DFT results

Calculations on MgO2V in I4_1/amd with DFT-r2SCAN yield a volume per atom of 9.6 Å3/atom.

Calculations on MgHg2Zn3Te6 in P3m1 (-3.6% biaxial strain in the (10-10) plane) with DFT-r2SCAN yield a CBM effective mass of 0.08 m_e.

With DFT-r2SCAN, we obtain for AuScZr2 in Immm an elastic stiffness constant C44 of 35.8 GPa, an elastic stiffness constant C55 of 53.2 GPa and an elastic stiffness constant C66 of 37.8 GPa.

With DFT (LDA), we obtain for HfNb5 in Cmmm a volume per atom of 17.8 Å3/atom.

With DFT-r2SCAN, we obtain for K2Pb(SO4)2 in R-3m a strongest IR peak position of 1063 cm^-1, an absolute infrared intensity of the most intense band of 4473 km/mol, a total IR intensity of 7259 km/mol and a wavenumber of the highest-lying longitudinal polar phonon of 1169 cm^-1.

Calculations on Be on B's site in B2AsP in P-4m2 (in the growth that favours it most) with r2SCAN with HSE06 band edges yield a formation energy in the 0 charge state with the Fermi level at the valence band maximum of 1.70 eV and a formation energy in the -1 charge state with the Fermi level at the valence band maximum of 1.76 eV.

With r2SCAN shifted to the HSE06 gap, we obtain for cesium hexafluoroscandate (Cs3ScF6) in P4/mnc a zero-frequency electronic refractive index of 1.50, an optical dielectric constant of 2.25, an index of refraction n for 589 nm light of 1.51, a birefringence in the long-wavelength limit of 0.002, a double refraction for 589 nm light of 0.002 and an Abbe number Vd of 79.

With HLE16, we obtain for a film with its surfaces parallel to the (110) planes of As2SiSr (roughly 10 angstroms thick, using the ordered phase's crystallographic axes, outermost arsenic atoms replaced by antimony) a calculated energy band gap of 1.23 eV.

Calculations on AgGa4InTe8 in C2 with r2SCAN+SOC yield a band gap Eg including spin-orbit coupling (r2SCAN) of 0.41 eV.

Calculations on MgMn3Mo4O16 in Cm with r2SCAN+U yield a calculated energy band gap of 2.72 eV.

With DFT-r2SCAN, we obtain for titanium pyroarsenate (TiAs2O7) in P2_1/c an elastic stiffness constant C11 of 92.5 GPa, an elastic stiffness constant C12 of 25.1 GPa, an elastic stiffness constant C13 of -17.1 GPa, an elastic stiffness constant C22 of 65.5 GPa, an elastic stiffness constant C23 of 10.7 GPa and an elastic stiffness constant C33 of 88.8 GPa.

Calculations on CaCl6RbSc in P-31c with r2SCAN+rVV10 yield an effective hole mass parallel to the ab plane of 17 m_e and a hole eff. mass (c direction) of 11 m_e.

With DFT-r2SCAN, we obtain for Au5GaSb in P4/mmm an absorptive part of the interband relative permittivity at 0.5 eV of 100, an absorptive part of the interband relative permittivity at 0.75 eV of 78, an absorptive part of the interband relative permittivity at 1 eV of 66, an absorptive part of the interband relative permittivity at 1.25 eV of 37, an absorptive part of the interband relative permittivity at 1.5 eV of 27 and an absorptive part of the interband relative permittivity at 2 eV of 14.

With PBEsol+U, we obtain for Nowotny–Juza lithium zinc arsenide a calculated energy band gap of 0.85 eV. Experiment gives it a band gap of 1.51 eV (300 K, optical absorption edge).

With r2SCAN+U+rVV10, we obtain for ordered MnI1.5Br0.5 in P3m1 an effective density of states at the valence band edge at 300 K of 1e+20 per cm³, a VB1–VB2 splitting in the spin channel of the VBM of 0.00 eV and a magnitude of the VBM offset between spin channels of 0.27 eV.

Calculations on Ba2MgSb2 in P-3m1 with vdW-DF-cx yield a calculated energy band gap of 0.00 eV.